Simulation summary

Ga2TeS2 in I41md
functional: first-order quasi-harmonic phonons in HSE06 (with r2SCAN's k-mesh correction)
volume at 300 K with vibrations by HSE06: 26.66 Å³ per atom
share of the positive part of the expansion at 300 K that modes with a negative Grüneisen parameter cancel, by HSE06: 3 %

calcium-ferrite-type CaGa2O4 in Pnma
functional: first-order quasi-harmonic phonons in HSE06 (with r2SCAN's k-mesh correction)
volume at 300 K with vibrations by HSE06: 10.40 Å³ per atom
share of the positive part of the expansion at 300 K that modes with a negative Grüneisen parameter cancel, by HSE06: 0.00 %
expt.: CaGa2O4 (P21/c): volume = 13.29 Å³/atom (diffraction)